Calculated properties

Task: estimate the r²SCAN result for Ti₄GeC₃ MAX phase.
Answer: magnetic moment 0.00 μB/atom

Task: estimate the rVV10 result for a 2D form of GeCr₂SiTe₆ in R3 (2L).
Answer: magnetic moment 0.60 μB/atom

Task: estimate the r²SCAN result for τ-Nb₂Ni₂₁B₆.
Answer: magnetic moment 0.00 μB/atom

Task: estimate the r2SCAN+U+rVV10 result for VF2 in P42/mnm.
Answer: magnetic moment 0.00 μB/atom

Q: What does r2SCAN+rVV10 give for hexagonal indium mononitride?
A: The magnetic moment is 0.00 μB/atom.

Q: What does r²SCAN give for Zr2CuSi4 in Cmcm?
A: The magnetic moment is 0.00 μB/atom.

Q: What does r²SCAN give for Mg₂InS₂Br₃ in C2/m?
A: The magnetic moment is 0.00 μB/atom.

Q: What does r2SCAN+rVV10 give for Bi₂Mg₂Te₅ (bismuth magnesium telluride) in P3̄m1?
A: The magnetic moment is 0.00 μB/atom.

Task: estimate the r²SCAN result for Sm3CBi in Cmcm (remark: 4f moments left out).
Answer: magnetic moment 0.24 μB/atom

Q: What does r2SCAN+rVV10 give for MnFe2Cl7 in P1?
A: The magnetic moment is 0.40 μB/atom.

Q: What does r2SCAN+rVV10 give for Pt₂Zn₂SnSb (platinum zinc tin antimonide) in P4̄m2?
A: The magnetic moment is 0.00 μB/atom.

Task: estimate the r²SCAN result for BiAuO₂ (bismuth gold oxide) in P2₁/m.
Answer: magnetic moment 0.00 μB/atom

Task: estimate the PBE result for cobalt monoaluminide (CoAl) in P4/mmm (using the TaAl cell parameters).
Answer: magnetic moment 0.61 μB/atom

Task: estimate the r2SCAN+rVV10 result for Na₂AgTaSe₄ (sodium silver tantalum selenide) in P4̄2m.
Answer: magnetic moment 0.00 μB/atom

Task: estimate the HSE06 result for Li₂₈Te₁₇ (lithium telluride) in I4̄3m.
Answer: magnetic moment 0.00 μB/atom

Q: What does r2SCAN+rVV10 give for Rb₂MgCl₄ (rubidium magnesium chloride) in I4/mmm?
A: The magnetic moment is 0.00 μB/atom.

Task: estimate the r²SCAN result for Sr3Pt in Cmcm.
Answer: magnetic moment 0.00 μB/atom

Q: What does HSE06 give for zinc-blende cobaltous oxide?
A: The magnetic moment is 0.00 μB/atom.

Task: estimate the PBE result for GdLu₃S₆ (gadolinium lutetium sulfide) in P2₁/m.
Answer: magnetic moment 0.00 μB/atom

Q: What does r2SCAN+rVV10 give for Li2CuAs in F-43m?
A: The magnetic moment is 0.00 μB/atom.

Q: What does r²SCAN give for cubic perovskite barium ruthenium trioxide in Pm3̄m (remark: doubtful)?
A: The magnetic moment is 0.46 μB/atom.
When it is measured, the saturation moment per atom is 0.16 μB (3C cubic perovskite).

Q: What does r²SCAN give for intermetallic BaSn₄ in P6/mmm?
A: The magnetic moment is 0.00 μB/atom.

Task: estimate the PBE result for TbCoSi₂ (terbium cobalt silicide) in Cmcm (remark: 4f moments left out).
Answer: magnetic moment 0.00 μB/atom

Task: estimate the PBE result for A15 Ti₃Sb.
Answer: magnetic moment 0.00 μB/atom

Task: estimate the r2SCANh result for lead zirconate titanate 50/50 (Pb₂ZrTiO₆) in P4mm.
Answer: magnetic moment 0.00 μB/atom

Q: What does PBE give for MgNi₁₁H₆ (magnesium nickel hydride) in P3̄m1?
A: The magnetic moment is 0.06 μB/atom.

Q: What does r²SCAN give for intermetallic Ru₂ZrSn in Fm3̄m?
A: The magnetic moment is 0.00 μB/atom.

Q: What does r²SCAN give for LiEu₄InN₂ (lithium europium indium nitride) in P6̄m2?
A: The magnetic moment is 3.61 μB/atom.

Q: What does r²SCAN give for intermetallic ZrTc₂ in Fd3̄m?
A: The magnetic moment is 0.00 μB/atom.

Q: What does r²SCAN give for LiMg2Au in F-43m?
A: The magnetic moment is 0.00 μB/atom.

Q: What does r2SCAN+rVV10 give for KSbS2 in C2/c?
A: The magnetic moment is 0.00 μB/atom.

Q: What does r²SCAN give for LaNi₅Si₂P in Cmcm?
A: The magnetic moment is 0.00 μB/atom.